Computed values

* Fe3Pt3Cu2 [Immm]: DFT (r2SCAN) heat of formation -0.21 eV atom⁻¹
* orthorhombic ScRuGa [Cmcm]: optB88-vdW (remark: doubtful: it includes the strain energy of another functional's geometry) heat of formation -0.56 eV atom⁻¹
* trigonal Li<sub>7</sub>Ni<sub>2</sub> [P-31m]: hybrid DFT (HSE06) heat of formation 0.11 eV atom⁻¹
* cubic TiPdZn<sub>2</sub> [F-43m]: DFT (r2SCAN) heat of formation -0.42 eV atom⁻¹
* orthorhombic Co<sub>5</sub>NiGe<sub>3</sub> [Pnma]: DFT (r2SCAN) heat of formation -0.04 eV atom⁻¹
* monoclinic LuAg(SO<sub>4</sub>)<sub>2</sub> [P2<sub>1</sub>/m]: DFT (r2SCAN) heat of formation -1.91 eV atom⁻¹
* Mg2NF [I41/amd]: hybrid DFT (HSE06) heat of formation -1.91 eV atom⁻¹
* Tl4SiGe3P4 [Cm]: PET-MAD-S 1.6 (machine-learned potential) heat of formation 0.13 eV atom⁻¹
* Sc<sub>0.625</sub>Bi<sub>0.375</sub>VO<sub>4</sub> [I4<sub>1</sub>/amd], statistically disordered mixed crystal: DFT (r2SCAN) heat of formation -2.73 eV atom⁻¹
* Hg5Te4S [R3m]: r2SCAN+rVV10 heat of formation -0.14 eV atom⁻¹
* hexagonal Mg<sub>2</sub>Zr<sub>3</sub>Au<sub>3</sub> [P6<sub>3</sub>/mcm]: DFT (r2SCAN) heat of formation -0.53 eV atom⁻¹
* hexagonal Fe<sub>5</sub>Co [P-62m]: RPA@PBEsol (remark: doubtful: it includes the strain energy of another functional's geometry) heat of formation 0.21 eV atom⁻¹
* hexagonal ordered Ba<sub>0.25</sub>Ca<sub>0.75</sub>O [P6<sub>3</sub>/mmc]: DFT (r2SCAN) heat of formation -2.88 eV atom⁻¹
* monoclinic Y<sub>6</sub>BiAs<sub>3</sub>S<sub>2</sub> [C2/m]: DFT (r2SCAN) heat of formation -1.83 eV atom⁻¹
* orthorhombic BaCdPt<sub>2</sub>In [F222]: r2SCAN+D3(BJ)-ATM heat of formation -0.71 eV atom⁻¹
* monoclinic ordered Cd<sub>0.4</sub>Zn<sub>0.6</sub>Te<sub>0.2</sub>S<sub>0.2</sub>Se<sub>0.6</sub> [Pm]: DFT (PBEsol) heat of formation -0.56 eV atom⁻¹
* tetragonal BeV<sub>2</sub>O<sub>6</sub> [I4<sub>1</sub>/acd]: DFT (PBEsol) heat of formation -2.44 eV atom⁻¹
* orthorhombic LaY<sub>3</sub>Sb<sub>4</sub> [Cmmm]: r2SCAN+rVV10 heat of formation -1.42 eV atom⁻¹
* monoclinic Ca<sub>3</sub>SiO<sub>4</sub>Cl<sub>2</sub> [P2<sub>1</sub>/c]: DFT (r2SCAN) heat of formation -3.17 eV atom⁻¹
* tetragonal Ni<sub>2</sub>CuAl [I4/mmm]: rev-vdW-DF2 heat of formation -0.40 eV atom⁻¹ [expt.: Ni2CuAl (alloy, Pm-3m): formation enthalpy = -155.6 kJ/mol, or -0.4032 eV/atom (high-temperature direct reaction calorimetry)]
* tetragonal Mg<sub>2</sub>Rh<sub>5</sub>AlB<sub>2</sub> [P4/mbm]: OFR2 (remark: doubtful: it includes the strain energy of another functional's geometry) heat of formation -0.71 eV atom⁻¹
* tetragonal Fe<sub>2</sub>TiIn [P4/mmm]: DFT (r2SCAN) heat of formation 0.02 eV atom⁻¹
* rhombohedral In<sub>2</sub>Al<sub>2</sub>As<sub>3</sub>Bi [R3m]: PET-MAD-S 1.6 (machine-learned potential) heat of formation -0.34 eV atom⁻¹
* Cu4Au5Ga [P4/mmm]: DFT (r2SCAN) heat of formation -0.05 eV atom⁻¹